Simulation summary

Within r2SCAN+rVV10, Ba2AsCl (#141) is found to have a ρ_calc of 4.47 g/cm3, a ΔE vs. competing phases of -16 meV/atom and a cohesion energy of 4.24 eV per atom. Na3NbSbO2(PO4)3 (#9) was studied in at 0 K, r2SCAN, where its largest component of the clamped Pockels tensor equals 17.82 pm/V, its largest n³r at constant strain equals 103.0 pm/V and its max. n³r^S/ε (ε parallel to the field) equals 6.26 pm/V. WOCl3 (tungsten(V) oxytrichloride) (#2) was studied in r2SCAN+rVV10, where its ρ_calc equals 4.65 g/cm3 and its cohesion energy equals 4.52 eV per atom. a crystal of WS2 with tantalum doping of 10^20.7 per cm³, thermally annealed at 425 °C following 800 °C growth at anion share 0.7 under hydrogen at 10^−3.5 bar was studied in HSE06 defect energies with mass action (remark: hydrogen from H2 or its compound with the anion, whichever gives it the lower chemical potential), where its log10 p (cm^-3) equals 20.70 and its supersaturation of the dopant equals 0.114 eV. Within r2SCAN+rVV10, Ba2N (dibarium nitride) (#166) (at p = 2 GPa) is found to have an average volume per atom of 31.9 Å³/atom. When Ba2N (R-3m) at ambient pressure is measured, the volume is 35.03 Å³/atom (293 K, diffraction). Within r2SCAN meta-GGA, Cd2SnBr6 (#162) is found to have an E_f of -0.95 eV per atom. Within r2SCAN+rVV10, for the best-conducting or the mean polarisation, LiSrPo3 (C2221) is found to have a lowest plasmon energy for the most conductive or the average polarisation of 2.94 eV. Within GGA-PBEsol, InBN2 (P-4m2) is found to have a theoretical bandgap of 0.78 eV. V2Co10PdPt3 (#25) was studied in r2SCAN meta-GGA, where its ρ_calc equals 11.76 g/cm3, its cohesion energy equals 5.03 eV per atom and its density of states at the Fermi energy equals 0.46 per eV per atom. LiCuO (#139) was studied in HSE06 hybrid DFT, where its theoretical bandgap equals 2.26 eV. Within Boltzmann equation in PET-OMat, on a structure that the potential relaxed and DFT didn't, ThUO2N2 (#166) (temperature: 300) is found to have a directionally averaged lattice contribution to the thermal conductivity at 300 K (MLFF + BTE) of 5.15 W/(m·K), a lattice thermal conductivity (LTC) along the highest-LTC direction, MLFF-based BTE, 300 K of 5.76 W/(m·K), a LTC in the most thermally resistive direction at 300 K from the phonon Boltzmann equation with MLIP force constants of 4.84 W/(m·K), a ratio of maximum to minimum directional lattice thermal conductivity at 300 K from the Boltzmann transport equation with a machine learning interatomic potential of 1.19, an isotropic average of κl at 300 K in the absence of isotopic disorder (MLFF-based Boltzmann transport calculation) of 5.15 W/(m·K) and an average fractional linewidth Γ/ω at T = 300 K from the phonon BTE with an ML potential of 4.4 %. Pd2HgCd (I4/mmm) was studied in r2SCAN meta-GGA, where its ρ_calc equals 12.71 g/cm3, its cohesion energy equals 2.79 eV per atom and its density of states at the Fermi energy equals 0.235 per eV per atom. Within GGA-PBEsol, Hf3TiH8 (#139) is found to have an electronic DOS in a window of about ±0.4 eV centered on the Fermi energy of 0.257 states/eV per atom, a highest phonon frequency at q = 0 for the cell used in the calculation of 1389 cm^-1 and a mixing enthalpy with respect to I4/mmm TiH2 and I4/mmm HfH2 of 4.355 meV/atom. TiNbSe2 (P-3m1) was studied in r2SCAN meta-GGA, where its E_f equals -0.95 eV per atom. Within HSE06@PBE, MgBe2N2 (P-3m1) is found to have a theoretical bandgap of 5.43 eV. Within r2SCAN meta-GGA, La3In (#59) is found to have a ρ_calc of 6.77 g/cm3, a cohesion energy of 3.92 eV per atom and a density of states at the Fermi energy of 1.186 per eV per atom. Within r2SCAN meta-GGA, alpha-titanium (remark: without LO-TO splitting) is found to have a highest-frequency Γ mode without LO–TO splitting of 169 cm^-1. Within r2SCAN meta-GGA, KLa2PaO6 (P-3m1) is found to have a theoretical minimum vertical gap between the valence and conduction bands of 3.62 eV. CsBi (#19) was studied in GGA-PBE, where its ρ_calc equals 5.28 g/cm3, its ΔE vs. competing phases equals -36 meV/atom and its cohesion energy equals 2.03 eV per atom. Within PBE+D3, AlBN2 (R3m) is found to have a conduction-band effective mass of 0.42 m_e. Within r2SCAN+rVV10, RbMn3CrO8 (R3m) is found to have a ρ_calc of 3.74 g/cm3, a ΔE vs. competing phases of 18 meV/atom and a cohesion energy of 5.07 eV per atom. LaAgPb2 (#129) was studied in GGA-PBEsol, where its elastic modulus C33 equals 79.59 GPa, its elastic modulus C44 equals 23.34 GPa, its Poisson's ratio from the Hill-averaged bulk and shear moduli equals 0.309, its longitudinal wave velocity of the polycrystalline aggregate equals 3.018 km/s, its transverse sound velocity vt of the polycrystalline aggregate equals 1.588 km/s and its elastic Debye temperature θD equals 176.9 K. Mn3NbO6 (P1) was studied in HSE06 hybrid DFT, where its theoretical bandgap equals 1.69 eV. Within WC, LiF (lithium fluoride) (#225) (at p = 12 GPa) (remark: doubtful) is found to have a hole effective mass (harmonic mean over directions) of 2.219 m_e. Li12Cu5Cl9 (Amm2) (wavelength: 729, thickness: 10) was studied in r2SCAN, for the best-conducting or the mean polarisation, where its lowest plasmon energy for the most conductive or the average polarisation equals 2.30 eV. Within r2SCAN meta-GGA, ZrFe4P2 (#136) is found to have a theoretical bandgap of 0.00 eV. Y2O2(CN2) (yttrium dioxymonocyanamide) (#164) was studied in r2SCAN+rVV10, where its low-frequency dielectric constant equals 10.7. Ta4WSiB2 (#140) was studied in GGA-PBE, where its average volume per atom equals 13.8 Å³/atom. Within r2SCAN meta-GGA, Mo3Si4 (#139) is found to have an average volume per atom of 13.7 Å³/atom. Within GGA-PBEsol, Ge3Si (#115) (-3% (001) biaxial strain) (remark: doubtful: the gap is so narrow that the bands may be crossed or inverted) is found to have a theoretical minimum vertical band gap of 0.661 eV. Within r2SCAN meta-GGA, Cs2NaVO4 (#11) is found to have a theoretical minimum vertical gap between the valence and conduction bands of 4.46 eV. BiOBr2 (C2/m) was studied in r2SCAN+D4, where its low-frequency dielectric constant equals 36.6.